Computed values

r2SCAN and HSE06 predicts that Gd3WO6(BO3) (P63, no. 173) has a high-frequency relative permittivity of 3.99, an ε_ionic of 11.6, a refractive index (RI) of 2.00, a linear birefringence of 0.020, an electronic zero-frequency reflectivity R(0) of 0.111 and an electronic contribution to the polarizability of 20.5 Å³ per formula unit. r2SCAN+rVV10 with HSE06 band edges predicts that In2Se3-tet/zirconium trisulfide bilayer has a conduction band offset ΔEc (positive if lower in ZrS3) of 0.607 eV. HSE06 predicts that PmCuOSe (P4/nmm) (remark: 4f levels left out) has a calculated minimum vertical gap between the valence and conduction bands of 2.52 eV and a calculated band-gap energy (incl. SOC) of 2.45 eV. r2SCAN+rVV10 gives Y6VBi2 (P-62m, no. 189) a mean net atomic charge of Y from Bader analysis of 1.18 e, a mean net atomic charge of V from Bader analysis of -2.89 e and a mean net atomic charge of Bi from Bader analysis of -2.09 e. r2SCAN gives dilute-limit Ca incorporation in Y5Si4 (Pnma, no. 62) (remark: it replaces Y) a solution enthalpy at the solid solubility limit of 0.02 eV and a relaxation volume ΔV_rel of 0.8 Å³ per solute atom. r2SCAN+rVV10 predicts that AgBr2Cl6 (C2/c) has an EFG Vzz (Ag) of -1.11 ×10²¹ V/m², an EFG asymmetry parameter η at the Ag site of 0.78, an EFG Vzz (Br) of 120 ×10²¹ V/m², an EFG asymmetry parameter η at the Br site of 0.19, a Br NQCC (absolute value) of 895 MHz and a position of the highest-frequency peak in the bromine NQR spectrum of 450 MHz. r2SCAN predicts that ScCr6Si6 (P6/mmm, no. 191) has an elastic stiffness constant C11 of 376 GPa, an elastic stiffness constant C12 of 114 GPa, an elastic stiffness constant C13 of 95.6 GPa, an elastic stiffness constant C33 of 488 GPa and an elastic stiffness constant C44 of 124 GPa. r2SCAN gives an aluminum-for-cadmium substitution (site 2 of 3) in Cd3Zn2S3Te2 (Cm, no. 8) (on 1 of 9 sublattice sites) a lattice constant a of 13.94 Å, a lattice constant b of 4.240 Å, a unit-cell edge length c of 10.22 Å, a mean dopant-site bond length (CN = 4) of 2.396 Å and a lattice volume change on a per-atom basis of -0.895 %. r2SCAN+rVV10 gives C6H4N4O3Zn (P21/c, no. 14) an electron m* (∥ a) of 3.1 m_0 and an electron effective mass along b of 8.6 m_0. HSE06 predicts that the (010) surface of Ba12FeSi3S20 (Pm) (ending in 2 Ba over S, from the bulk band edges) has a VBM depth below vacuum of 3.89 eV. HSE06 + spin-orbit coupling gives holes in MgSnAsP (I212121, no. 24) a S at carrier concentration 1e+18 cm⁻³ and T = 600 K of 618 uV/K, a S at carrier concentration 1e+19 cm⁻³ and T = 600 K of 422 uV/K, a S at carrier concentration 1e+20 cm⁻³ and T = 600 K of 238 uV/K and a S at carrier concentration 1e+21 cm⁻³ and T = 600 K of 102 uV/K. r2SCAN predicts that Sr2IrZn3 (Fmmm, no. 69) has a density of states at the Fermi level of 0.60 per eV per atom. r2SCAN predicts that antiperovskite Ti3AlC has a bulk elastic modulus of 162 GPa. In experiments on it, the bulk modulus is 140.4 GPa (powder). HSE06 gives BaFeAsO6 (P312, no. 149) (in the unit cell of BaRuAsO6) a maximum atom-resolved spin moment of 2.913 μB. HSE06 predicts that CsK2Cu3As2 (R-3m, no. 166) has a calculated direct band gap of 1.986 eV. r2SCAN gives the (11-22) surface of BaBi2O6 (P-31m) a specific surface energy of 0.78 J/m^2. HSE06+BSE gives MgLa2ZrO6 (R-3, no. 148) (remark: doubtful) a lowest direct exciton binding energy of 0.696 eV, an energy of the first bright exciton of 5.511 eV and a RI at 589 nm (incl. excitons) of 2.154. SevenNet-l3i5 (machine-learned potential) gives Zr substituting for Ta (site 1 of 2) in TiTa2NbC4 (P4mm) (1 in 8) a substitution energy of -0.32 eV. r2SCAN predicts that La3MgAg (Cmcm) has a mean atoms-in-molecules (AIM) basin volume for La of 31.8 Å^3, a mean atoms-in-molecules (AIM) basin volume for Mg of 26.9 Å^3 and a mean atoms-in-molecules (AIM) basin volume for Ag of 34.4 Å^3. r2SCAN predicts that Ag2InGaTe4 (I-4, no. 82) has a largest eigenvalue of κ_lat (r2SCAN, phonon BTE, T = 300 K) of 1.73 W m-1 K-1. r2SCAN+rVV10 gives LiPuCl5 (C2/c) an electron effective mass for density of states calculations of 9.0 m_0, an effective density of states in the conduction band at 300 K of 6.8e+20 per cm³, an energy offset of the next same-spin conduction band of 0.00 eV, an E_CBM(opposite spin) − E_CBM of 1.10 eV, an effective mass of a hole (m*h) of 6.0 m_0 and a DOS effective mass m*_DOS (holes) of 4.1 m_0. r2SCAN predicts that ScZn11Al (Imm2, no. 44) has a calculated band gap Eg of 0.00 eV. r2SCAN+rVV10 gives Fe3GeTe2 (P63/mmc, no. 194) a magnetic moment at the Ge site of -0.11 μB and a magnetic moment at the Te site of -0.09 μB. r2SCAN predicts that low-temperature monoclinic BaBiO3 (P21/c, no. 14) has an energy above hull (E_hull) of 0.0 meV atom⁻¹, a cohesive energy of the solid of 4.56 eV atom⁻¹, a ρ of 7.90 g/cm3 and a formation energy with SOC of -1.897 eV atom⁻¹. When BaBiO3 (orthorhombic) is measured, the density is 7.88 g/cm³.